AcGaWO6 [P312] by r²SCAN -> calculated energy gap 3.10 eV
double perovskite TaNdSr$_{2}$O$_{6}$, Mg on the Nd site by r2SCAN with HSE06 band edges -> luminescence band width at 300 K for capture of an electron by the defect with charge 0 0.69 eV
Ti$_{3}$Ba$_{4}$O$_{10}$ [I4/mmm, #139] by MACE-MPA-0 (machine-learned potential) -> formation energy -3.17 eV per atom
Rh$_{5}$NbTi$_{2}$ [Pbam, #55] by r²SCAN -> color coordinate L* 80, CIELAB a* (+ red, − green) 1, CIELAB b* -2, chroma in the CIE L*a*b* colour space 2
Al$_{2}$Mo$_{3}$W$_{3}$C$_{4}$ [P3m1, #156] by MS1 -> mean density of states in a window of roughly ±0.4 eV centred on E$_{F}$ 0.706 states/eV per atom
WMn$_{2}$Si [P4/mmm, #123] by r²SCAN -> bulk elastic modulus 292 GPa
Nb$_{3}$TiB$_{4}$(001) surface [Pmm2, #25], Nb-terminated, with B, B, Nb and Nb beneath by r²SCAN -> work function 3.98 eV
Cd$_{3}$HgTe$_{4}$ [P$\bar{4}$m2, #115] by r2SCAN with spin–orbit coupling (remark: The undoped crystal's own electrons and holes change the coefficient by 10 μV/K or more up to 10¹⁸ per cm³ at 600 K and up to 10¹⁹ at 900 K, and the second set's often at heavier doping and lower temperature too. Those values, of which some even have their sign reversed, hang on the gap, and on giving electrons and holes the same relaxation time. r2SCAN usually makes a gap too narrow. HSE06 gives these bands a gap of 0.84 eV) -> a-axis Seebeck coefficient α$_{a}$ (undoped, T = 300 K) -633 μV K⁻¹, a-axis Seebeck coefficient α$_{a}$ (undoped, T = 600 K) -308 μV K⁻¹, a-axis Seebeck coefficient α$_{a}$ (undoped, T = 900 K) -201 μV K⁻¹, thermopower S (undoped, c direction, 300 K) -635 μV K⁻¹, thermopower S (undoped, c direction, 600 K) -316 μV K⁻¹, thermopower S (undoped, c direction, 900 K) -220 μV K⁻¹
PtEuAs(001) surface [I4$_{1}$md, #109], As-terminated, with Eu beneath by r²SCAN -> work function 4.92 eV
Ga$_{2}$Rb$_{2}$Sb$_{2}$O$_{7}$ [P$\bar{3}$m1, #164] by r²SCAN -> 5s-projected electron count per Sb site in the occupied bands 1.4, barycentre of the filled part of the Sb 5s band referenced to the valence band edge E$_{v}$ -5.68 eV, 5p-projected electron count per Sb site in the occupied bands 1.6, barycentre of the filled part of the Sb 5p band referenced to the valence band edge E$_{v}$ -2.65 eV, 2p-projected electron count per O site in the occupied bands 5.0, barycentre of the filled part of the O 2p band referenced to the valence band edge E$_{v}$ -1.97 eV
RuO2 [P42/mnm] by HSE06 -> electron effective mass 0.58 m₀
Mn$_{8}$NbZr$_{3}$ [Cm, #8] by r²SCAN -> formation energy -0.10 eV per atom
GeAsSe [C2/m, #12] by rev-vdW-DF2 -> D$_{calc}$ 5.02 g/cm3, formation energy with respect to competing phases 71 meV per atom; vs measured: GeAsSe (Pnna): density 5.03 g/cm³ (X-ray density, X-ray diffraction)
BiY$_{4}$SbSe$_{2}$ [P2/m, #10] by r2SCAN+rVV10 -> imaginary part of the interband dielectric function at 0.5 eV 19, imaginary part of the interband dielectric function at 0.75 eV 8.6, imaginary part of the interband dielectric function at 1 eV 4.8, imaginary part of the interband dielectric function at 1.25 eV 4.9, imaginary part of the interband dielectric function at 1.5 eV 4.8, imaginary part of the interband dielectric function at 2 eV 6.2
FeTeBr$_{7}$ [P1, #1] by HSE06 -> calculated energy gap 2.73 eV
AgTeF5 [Pnma] by r2SCAN+rVV10 -> area-normalized exfoliation energy 25.7 meV/Å^2, E$_{exf}$ 45 meV per atom, monolayer ionization potential 6.99 eV, monolayer electron affinity 3.11 eV
Ni$_{2}$CeSi$_{2}$ [I4/mmm, #139] by r²SCAN -> atomic volume 15.4 Å3/atom; vs measured: volume 15.49 Å³/atom (diffraction)
V$_{2}$Mg$_{2}$SrO$_{8}$ [I4$_{1}$cd, #110] by r²SCAN -> 1D u$_{rms}$(Sr) at 298 K 0.106 Å, 1D u$_{rms}$(Mg) at 298 K 0.078 Å, 1D u$_{rms}$(V) at 298 K 0.068 Å, 1D u$_{rms}$(O) at 298 K 0.091 Å
La2IrTe [R-3m] by r2SCAN+rVV10 -> worst-axis resistivity scaling figure of merit ρ$_{0}$ × λ 21.0 ×10⁻¹⁶ Ω m²
4Ha-tantalum diselenide by r2SCAN+rVV10 -> calculated energy gap 0.00 eV; vs measured: TaSe2 (2H, P63/mmc): band gap 0 eV (a metal, no gap)
C$_{14}$H$_{11}$LiO$_{4}$ [P$\bar{1}$, #2] by r2SCAN+rVV10 -> elastic stiffness constant C$_{44}$ 6.6 GPa, elastic stiffness constant C$_{55}$ 5.7 GPa, elastic stiffness constant C$_{66}$ 7.2 GPa, elastic stiffness constant C$_{14}$ -1.9 GPa, elastic stiffness constant C$_{15}$ -1.2 GPa, elastic stiffness constant C$_{16}$ 6.8 GPa
VCsP$_{2}$S$_{7}$ [C2, #5] by r²SCAN -> highest phonon frequency ω$_{max}$ 625 cm^-1, highest longitudinal-optic mode frequency at the Brillouin zone centre 618 cm^-1, arithmetic mean of the phonon frequencies 249 cm^-1, Debye characteristic temperature from the first moment of the phonon spectrum 478 K, largest phonon DOS gap 62 cm^-1, zero-point energy 46.4 meV per atom
monoclinic sulfur hexafluoride, F vacancy, site multiplicity 4, Wyckoff letter i, coordinates 0.07, 0, 0.29 by r2SCAN+rVV10 with HSE06 band edges -> number of unpaired electrons in the +1 charge state 0.00, number of unpaired electrons in the 0 charge state 1, number of unpaired electrons in the -1 charge state 0.00
CdHgS$_{2}$ [P3m1, #156] by r2SCAN+rVV10 -> atomic volume 25.3 Å3/atom